First-principles data

When Ti13Sb3 (space group Fm-3, No. 202) is calculated with PBE, the density is 5.74 g/cm³, the energy above competing phases is -15 meV/atom, the cohesive energy is 5.10 eV/atom and the states at Fermi level is 1.26 per eV per atom. When Tl2SnBr2F4 (space group C2/m, No. 12) is calculated with DD-RSH-CAM with spin-orbit coupling, the theoretical band gap is 5.7 eV. When CsPt4Sb2 (space group Cmmm) is calculated with r²SCAN+rVV10, the formation energy is -0.4 eV per atom. We ran PET-OMat-S (machine-learned potential) on O3-NaScO2 (space group R-3m) (+2% biaxial strain in the (0001) plane) and found that its energy relative to the unstrained cell is 8.950 meV/atom and its mean in-plane stress, positive in tension is 5.772 GPa. When cubic cadmium fluoride (pressurized to 9 GPa) is calculated with PET-OMAD-S+D3(BJ) (machine-learned potential), the volume is 12 Å³ per atom. In the lab, CdF2 (Fm-3m) at ambient pressure shows a volume of 13.03 Å³/atom (diffraction). We ran HSE06, on the structure from r²SCAN+rVV10 on SrZnCl4 (space group I4_1/a, No. 88) and found that its electronic permittivity in HSE06 is 2.96. We ran r²SCAN on Pt7Sb (space group Fm-3m, No. 225) and found that its resistivity at 300 K is 58 μΩ cm. We ran r²SCAN on ReAlSi (space group P4/nmm, No. 129) and found that its net magnetic moment is 0.0 μB per atom. We ran r²SCAN+rVV10 on GdMgAu2 (space group I4/mmm, No. 139) and found that its volume is 21 Å³ per atom. We ran WC on GaSb (gallium antimonide) (pressurized to 2 GPa) and found that its theoretical band gap is 0.2 eV. In experiments on GaSb (F-43m) at ambient pressure, the band gap is 0.67 eV. We ran PBEsol on K2PdC2 (space group P-3m1) (+1.5% uniaxial strain along [0001]) and found that its energy relative to the unstrained cell is 4.228 meV/atom and its uniaxial stress, positive in tension is 3.801 GPa. When a 2D sheet of Zr2N2ClBr (space group R3m, No. 160) (number of layers: 3) is calculated with PBE+D3(BJ), the cleavage energy is 0.3 J/m². When KCo2O4 (space group P2_1/m, No. 11) (double counting: following, kelvin: 600) is calculated with PBEsol+DMFT at 600 K, paramagnetic (remark: probably too wide), the paramagnet's gap by DMFT is 0.4 eV. We ran rev-vdW-DF2 on MgGeO2 (space group P4/nmm, No. 129) and found that its density is 3.468 g/cm³, its mean distance to the nearest neighbour is 2.053 Å, its lattice constant a is 3.882 Å, its lattice constant c is 8.191 Å and its mean distance from the Mg site to its 4 nearest neighbours is 1.951 Å. We ran PBEsol on ordered Hf0.75Zr0.25C (space group Pm-3m, No. 221) and found that its longitudinal speed of sound in a polycrystal is 6.639 km/s, its transverse speed of sound in a polycrystal is 4.060 km/s and its elastic Debye temperature is 577.6 K. When LiOsRh2 (space group Imm2, No. 44) is calculated with PBE, the bulk modulus is 198 GPa. When MgO (magnesium oxide) (-0.8% [001] uniaxial strain) is calculated with PBE+D3, the hole mass (harmonic mean over directions) is 0.872 m_e. We ran PBE+D3(BJ) on a 2D sheet of GaAsP2 (space group Cm, No. 8) (number of layers: 2) and found that its cleavage energy is 1.0 J/m². We ran r²SCAN on AlNb2O2(PO4)3 (space group P1, No. 1) and found that its net magnetic moment is 0.0 μB per atom. We ran LDA on body-centered cubic sodium (pressurized to 2 GPa) and found that its density of states within about 0.2 eV of the Fermi level is 0.396 states/eV per atom, its mean Fermi velocity is 11.35 10⁵ m/s, its shear modulus (Hill average) is 4.67 GPa, its Young's modulus (Hill average) is 12.82 GPa, its elastic constant C11 is 18.77 GPa and its elastic constant C12 is 15.96 GPa. When Na (Im-3m) at ambient pressure is measured, the shear modulus is 2.53 GPa, the C11 is 7 GPa (single crystal, 300 K) and the C12 is 6.1 GPa (single crystal, 300 K). When Na (bcc, Im-3m) at ambient pressure is measured, the Young's modulus is 6.8 GPa (298 K). We ran r²SCAN on PdAsP (space group Cc, No. 9) and found that its net magnetic moment is 0.0 μB per atom. We ran PBEsol on Pd5InP (space group P4/mmm, No. 123) and found that its phonon-limited resistivity at 300 K along the best direction is 8.37 μΩ cm, its ratio of the highest to the lowest resistivity by direction is 1.68, its phonon-limited resistivity at 77 K by Ziman's formula is 1.94 μΩ cm, its rise of the phonon-limited resistivity with temperature at 300 K is 0.36 % per K, its Drude lifetime of the electrons at 300 K is 37.2 fs and its plasma energy in PBEsol is 3.38 eV. We ran r²SCAN+rVV10 on MoSi2P4 (space group P6_3/mmc, No. 194) and found that its formation energy is -0.4 eV per atom. We ran r²SCAN on KNb3S6 (space group P-3m1, No. 164) (wavelength: 555, thickness: 200) and found that its yellowness b* is -10, its chroma C* is 10, its share of sunlight that a flat surface absorbs is 72 %, its width of the hyperbolic range of photon energy is 0.70 eV and its contrast of the reflectance between polarisations at 555 nm is 7 points. When Mo (molybdenum) (pressurized to 7.5 GPa) is calculated with r²SCAN, the density of states within about 0.2 eV of the Fermi level is 0.559 states/eV per atom and the mean Fermi velocity is 8.453 10⁵ m/s. We ran PET-OMat on Ca2PdAg2Zn4 (space group C2/m, No. 12) and found that its rise of pressure for each kelvin at fixed volume and 300 K by a learned potential is 4.04 MPa/K. When rock-salt TaC (space group Fm-3m) is calculated with r²SCAN, the resistivity at 300 K is 20 μΩ cm. Experimentally, it has a resistivity of 30 μΩ cm (fcc, 293 K). When zinc-blende GaP (space group F-43m) (+0.8% biaxial strain in the (001) plane) is calculated with GFN1-xTB (tight binding), the volume is 23 Å³ per atom. Measurements on unstrained GaP (F-43m) find a volume of 20.24 Å³/atom (diffraction). We ran GLLB-SC on ordered Ga0.5Al0.5N (space group P3m1, No. 156) (constrained to the InAlN2 lattice) and found that its theoretical smallest direct gap is 2.962 eV. When a sheet of BiSbI6 (space group R3) (2 layers) is calculated with PBE+D3(BJ), the cleavage energy is 0.2 J/m². When LuOCl (lutetium oxychloride) (space group R-3m, No. 166) is calculated with r²SCAN+rVV10, the volume is 18 Å³ per atom. We ran r²SCAN on ScAl2N3 (space group I-4m2, No. 119) and found that its theoretical smallest direct gap is 2.888 eV.